Q: What does vdW-DF3-opt2 give for Zn3Si2GeP6 (C2)?
A: The atomic volume is 19.3 A^3/atom.

Task: estimate the DFT-r2SCAN result for Mn3YB2 (P6/mmm).
Answer: atomic volume 12.3 A^3/atom

Task: estimate the DFT-r2SCAN result for CaF2-type NiSi2.
Answer: atomic volume 13.0 A^3/atom
In experiments on it, the volume is 13.17 Å³/atom (diffraction).

Q: What does PBEsol, at 300 K with vibrations, on the crystal relaxed again in that give for LaB6 (Pm-3m)?
A: The atomic volume is 10.2 A^3/atom.
Experimentally, LaB6 (Pm-3m) has a volume of 10.26 Å³/atom (diffraction).

Task: estimate the DFT (LDA) result for Ni5Cr3 (Cmmm) (remark: doubtful).
Answer: atomic volume 10.3 A^3/atom

Q: What does DFT-r2SCAN give for CoNi3GeSi3 (R3)?
A: The atomic volume is 11.3 A^3/atom.

Q: What does DFT-r2SCAN give for Zn3CdPd2Rh2 (P4/mmm)?
A: The atomic volume is 14.3 A^3/atom.

Q: What does DFT-r2SCAN give for NpAuN (P4/nmm)?
A: The atomic volume is 18.1 A^3/atom.

Task: estimate the MACE-MPA-0 (machine-learned potential) result for Y3As2Bi (P-3m1) (P-3m1-type order, 33% pairs of dissimilar atoms).
Answer: atomic volume 26.9 A^3/atom

Task: estimate the DFT-r2SCAN result for Zn2Rh4FeGe (P4/mmm).
Answer: atomic volume 13.3 A^3/atom

Task: estimate the DFT-r2SCAN result for CsNa4I5 (Immm).
Answer: atomic volume 39.4 A^3/atom

Task: estimate the r2SCAN+rVV10 result for AuLuS2 (P6_3/mmc).
Answer: atomic volume 24.6 A^3/atom

Task: estimate the optB88-vdW result for Au6Rb2SiGe (R3m).
Answer: atomic volume 24.4 A^3/atom

Task: estimate the DFT-r2SCAN result for KBeGaAs2 (C2/m).
Answer: atomic volume 23.4 A^3/atom

Q: What does SevenNet-l3i5 (machine-learned potential) give for NiPb3N2O (P4/mmm) (remark: doubtful: it relaxed to a cell whose proportions differ from the given one's by over 8%)?
A: The atomic volume is 18.0 A^3/atom.

Q: What does DFT-r2SCAN give for ThZn4La2O4S5 (P-4m2)?
A: The atomic volume is 18.6 A^3/atom.

Q: What does r2SCAN+rVV10 give for GaPtSbS6 (P2_1/m) (nonmagnetic calculation)?
A: The atomic volume is 20.6 A^3/atom.

Q: What does HSE06+D3 give for C2H7N3O2 (P-1) ((010)-plane biaxial strain: -2.4%)?
A: The atomic volume is 7.6 A^3/atom.
As measured, unstrained C2H7N3O2 (P-1) has a volume of 7.98 Å³/atom (293 K, diffraction).

Q: What does DFT-PBEsol give for TaAlB (Cmcm) (remark: doubtful: it relaxed to a cell whose proportions differ from the given one's by over 8%)?
A: The atomic volume is 12.4 A^3/atom.

Q: What does DFT-PBEsol give for AgPd2Sr2 (C2/m)?
A: The atomic volume is 23.6 A^3/atom.

Task: estimate the r2SCAN+rVV10 result for Mg5Be7As8 (P3m1).
Answer: atomic volume 16.4 A^3/atom

Task: estimate the r2SCAN+rVV10 result for WReTe4 (P-3m1) ((2,2) superlattice).
Answer: atomic volume 26.0 A^3/atom

Task: estimate the r2SCAN+rVV10 result for C10H11NO2S (P-1).
Answer: atomic volume 9.5 A^3/atom

Task: estimate the DFT-r2SCAN result for ScWMo4 (C2/m).
Answer: atomic volume 16.3 A^3/atom

Q: What does r2SCAN+rVV10 give for Nd11As12Se11 (C2/m)?
A: The atomic volume is 24.1 A^3/atom.

Q: What does DFT-r2SCAN give for ScY2N3 (Immm)?
A: The atomic volume is 13.6 A^3/atom.

Q: What does DFT-r2SCAN give for Nb2Cr2C3 (R-3m)?
A: The atomic volume is 11.3 A^3/atom.

Task: estimate the DFT-r2SCAN result for CuNi5Fe6 (Cmmm).
Answer: atomic volume 11.3 A^3/atom

Q: What does DFT-PBEsol give for CoSi (Pnma)?
A: The atomic volume is 11.3 A^3/atom.

Q: What does DFT-r2SCAN give for Ba5Se4Te (I4/m)?
A: The atomic volume is 38.2 A^3/atom.

Task: estimate the DFT-r2SCAN result for MgO (R-3m).
Answer: atomic volume 9.4 A^3/atom
In experiments on MgO (Fm-3m), the volume is 9.33 Å³/atom (diffraction).

Q: What does PET-OMAD-S (machine-learned potential) give for TiSiC2 (P6_3mc)?
A: The atomic volume is 11.6 A^3/atom.